Simulation summary

- K2PbSnO3 [R3m]: DFT-HSE06 energy of formation -1.31 eV/atom
- K2NaScAs2 [Ibam]: HSEsol energy of formation -0.86 eV/atom
- Cs2Cr3ThO12 [R32]: DFT-PBEsol energy of formation -2.24 eV/atom
- MgNb2O6 [Pbcn]: DFT-r2SCAN (remark: doubtful: it includes the strain energy of another functional's geometry) energy of formation -2.90 eV/atom; vs measured: formation enthalpy = -2576 kJ/mol (powder, DSC heat of reaction of MgO with Nb2O5)
- LiNi2Sn [Fm-3m]: DFT (LDA) energy of formation -0.32 eV/atom
- Fe3O(BO3)2 [P-1]: r²SCAN+U energy of formation -2.04 eV/atom
- Al4HfO8 [C2/m]: DFT-HSE06 energy of formation -3.21 eV/atom
- Li2ZrMoO6 [R3]: DFT-HSE06 energy of formation -2.49 eV/atom
- Ta2Au7Cd6 [I4/mmm], nonmagnetic calculation: r²SCAN+rVV10 energy of formation -0.15 eV/atom
- Fe5Cl12 [P2/m]: r²SCAN+U+rVV10 energy of formation -1.13 eV/atom
- LiMg2In2 [Cmcm], nonmagnetic calculation: DFT-r2SCAN energy of formation -0.21 eV/atom
- Ti4AlN3 MAX phase: DFT-PBEsol energy of formation -1.66 eV/atom